DFT results

We ran DD-RSH-CAM on the point defect Re(Nb) in tetragonal YNbO₄ [I4₁/a] (1/8 substitution) (remark: doubtful) and found that its calculated largest energy gap near the Fermi level is 4.151 eV. In the lab, undoped YNbO4 (C2/c) shows an optical gap of 4.1 eV (absorbance spectrum).

We ran HSE12 on the point defect Sb(Ca) in RbCaH₂F [P4/mmm] (1/6 substitution) (remark: doubtful) and found that its calculated largest energy gap near the Fermi level is 1.619 eV.

We ran r²SCAN on the point defect Mg(Ge) in pyrite-type GeN₂ (6.25% Mg doping) and found that its calculated largest energy gap near the Fermi level is 2.710 eV and its calculated HOMO-LUMO gap is 0.000 eV.

We ran HSE06 on double perovskite Ba₂ScSbO₆ and found that its calculated largest energy gap near the Fermi level is 5.347 eV and its calculated HOMO-LUMO gap is 5.347 eV. Experiment gives it a band gap of 4.2 eV (powder, diffuse reflectance).

When the point defect Au(Zn) in ZnGa₂S₄ (zinc gallium sulfide) [P4̄2m] (1/4 substitution) is calculated with HSE06 (remark: doubtful: a hybrid seldom loses a moment, so this one has probably kept a false state from its start), the calculated largest energy gap near the Fermi level is 2.582 eV, the calculated HOMO-LUMO gap is 0.000 eV, the total magnetic moment per cell is 0.000 μB and the maximum atom-resolved spin moment is 0.000 μB.

We ran DD-r2SCANH on zircon-type ScVO4 [I41/amd] and found that its calculated largest energy gap near the Fermi level is 4.994 eV and its calculated HOMO-LUMO gap is 4.994 eV. In experiments on it, the optical gap is 3.49 eV (77 K, lowest band of the luminescence excitation spectrum).

We ran HSE06 on Ag₂GaBSe₄ [I4̄] and found that its calculated largest energy gap near the Fermi level is 1.952 eV and its calculated HOMO-LUMO gap is 1.952 eV.

We ran HSE06 on beta-Ag₂CdI₄ [I4̄2m] and found that its calculated largest energy gap near the Fermi level is 2.916 eV and its calculated HOMO-LUMO gap is 2.916 eV.

We ran HSE06 on Mg3V2O8 [Cmce] and found that its calculated largest energy gap near the Fermi level is 4.950 eV and its calculated HOMO-LUMO gap is 4.950 eV. When it is measured, the optical gap is 3.85 eV (fundamental absorption boundary, optical absorption).

We ran r²SCAN on MnHfF6 [Fm-3m] and found that its calculated largest energy gap near the Fermi level is 3.954 eV and its calculated HOMO-LUMO gap is 3.954 eV.

We ran GW (G0W0@r2SCAN) on HgZnS₂ (mercury zinc sulfide) [R3m] and found that its calculated largest energy gap near the Fermi level is 0.970 eV and its calculated HOMO-LUMO gap is 0.970 eV.

When the point defect Bi(V) in scheelite-type LuVO₄ [I4₁/a] (1/4 substitution) is calculated with r2SCAN50, the calculated largest energy gap near the Fermi level is 7.620 eV and the calculated HOMO-LUMO gap is 7.620 eV. When undoped LuVO4 (I41/amd) is measured, the band gap is 3.76 eV (optical absorption).

We ran HSE06 on the point defect Se(As) (site 1 of 2) in Al₅P₂As₃ [C2] (8.33% Se doping) (remark: doubtful: differences from other cells or methods may come from unequal k-meshes, smearings or other settings) and found that its calculated largest energy gap near the Fermi level is 2.052 eV.

When Ru substituting for W in Ba2WO5 [Pnma] (1 in 4) is calculated with HSE06 (remark: doubtful), the calculated largest energy gap near the Fermi level is 1.790 eV. In the lab, undoped Ba2WO5 (Pnma) shows a band gap of 3.9 eV (powder, UV-vis diffuse reflectance).

We ran HSE06 on the point defect Se(S)× in Cd₂SSe [I4̄2d] (supercell size: 40 atoms) and found that its calculated largest energy gap near the Fermi level is 1.729 eV and its calculated HOMO-LUMO gap is 1.729 eV.

When P substituting for O (next to 2 Ta) in Ca2Ta2O7 [Fd-3m] (1 in 28) is calculated with HSE12, the calculated largest energy gap near the Fermi level is 1.632 eV, the calculated HOMO-LUMO gap is 1.632 eV, the total magnetic moment per cell is 1 μB and the maximum atom-resolved spin moment is 0.471 μB.

When the point defect Bi(Fe) in Cs₃FeBr₅ (cesium iron bromide) [I4/mcm] (1/4 substitution) is calculated with B1WC (remark: doubtful), the calculated largest energy gap near the Fermi level is 1.864 eV.

We ran HSE06 on Pu2O2S [P-3m1] and found that its calculated largest energy gap near the Fermi level is 0.253 eV, its calculated HOMO-LUMO gap is 0.253 eV and its maximum atom-resolved spin moment is 4.302 μB.

When the point defect Sb(Ag) in delafossite AgInO₂ (1/7 substitution) is calculated with HSE12 (remark: doubtful), the calculated largest energy gap near the Fermi level is 1.067 eV. When undoped AgInO2 (3-layer polytype, R-3m) is measured, the band gap is 2.1 eV (powder, diffuse reflectance).

We ran r2SCAN+rVV10 on the point defect Ge(N) (next to 3 Zr) in Zr₃Si₃N₈ [R3] (1/16 substitution) and found that its calculated largest energy gap near the Fermi level is 0.624 eV and its calculated HOMO-LUMO gap is 0.272 eV.

We ran HSE06 on 2H-SiC [P6₃mc] and found that its calculated largest energy gap near the Fermi level is 3.181 eV and its calculated HOMO-LUMO gap is 3.181 eV. As measured, it has a band gap of 3.3 eV (2H, indirect).

When In substituting for Ga (site 1 of 2) in Ga3AlSb4 [P-4m2] (1 in 12) is calculated with DD-RSH-CAM, the calculated largest energy gap near the Fermi level is 0.859 eV and the calculated HOMO-LUMO gap is 0.859 eV.

We ran HSE06 on the point defect F(O) (next to 4 V) in V₂Si₂O₇ [Fd3̄m] (1/28 substitution) (remark: doubtful: the run may have ended in a false, metastable or unconverged electronic or spin state) and found that its calculated largest energy gap near the Fermi level is 2.879 eV and its calculated HOMO-LUMO gap is 0.000 eV.

We ran TM on the point defect S(As) (site 3 of 5) in In₂Al₄PAs₅ [Cm] (1/15 substitution) and found that its calculated largest energy gap near the Fermi level is 1.366 eV and its calculated HOMO-LUMO gap is 0.000 eV.

When Ga₁₂Al₂CN₁₃ [C2] is calculated with r²SCAN (remark: doubtful: the moment doesn't fit the electron count, so bands are partly filled on this k-mesh), the calculated largest energy gap near the Fermi level is 1.859 eV and the calculated HOMO-LUMO gap is 0.000 eV.

We ran DSH on LT-TiPtGe and found that its calculated largest energy gap near the Fermi level is 1.394 eV and its calculated HOMO-LUMO gap is 1.394 eV.

We ran HSE06 on Rb5AgSb2 [R-3m] and found that its calculated largest energy gap near the Fermi level is 1.245 eV and its calculated HOMO-LUMO gap is 1.245 eV.

When K₂Hg₂SO₃Cl₄ [P2₁/m] is calculated with HSE06, the calculated largest energy gap near the Fermi level is 3.626 eV and the calculated HOMO-LUMO gap is 3.626 eV.

When the point defect Ta(Sn) in ilmenite ZnSnO₃ (25% Ta doping) is calculated with HSE06, the calculated largest energy gap near the Fermi level is 3.143 eV and the calculated HOMO-LUMO gap is 0.000 eV. When undoped ZnSnO3 (R-3) is measured, the optical gap is 3.7 eV (at an unstated temperature, by optical absorption).

We ran HSE06 on the point defect Sc(Al) in high-temperature hexagonal BaAl₂O₄ (1/12 substitution) and found that its calculated largest energy gap near the Fermi level is 5.491 eV and its calculated HOMO-LUMO gap is 5.491 eV. Experiment gives undoped BaAl2O4 (P63) a band gap of 5.8 eV (approximate).

When the point defect Al(Cd) in Cu₂CdGeSe₄ [Pc] (1/4 substitution) is calculated with HSE06 (remark: doubtful), the calculated largest energy gap near the Fermi level is 0.855 eV. Experimentally, undoped Cu2CdGeSe4 (α, stannite type, I-42m) has a band gap of 1.2 eV.

We ran HSE12s on the point defect S(Pt)× in TiPtS₄ (titanium platinum sulfide) [P3̄m1] (supercell size: 36 atoms) and found that its calculated largest energy gap near the Fermi level is 0.334 eV and its calculated HOMO-LUMO gap is 0.334 eV.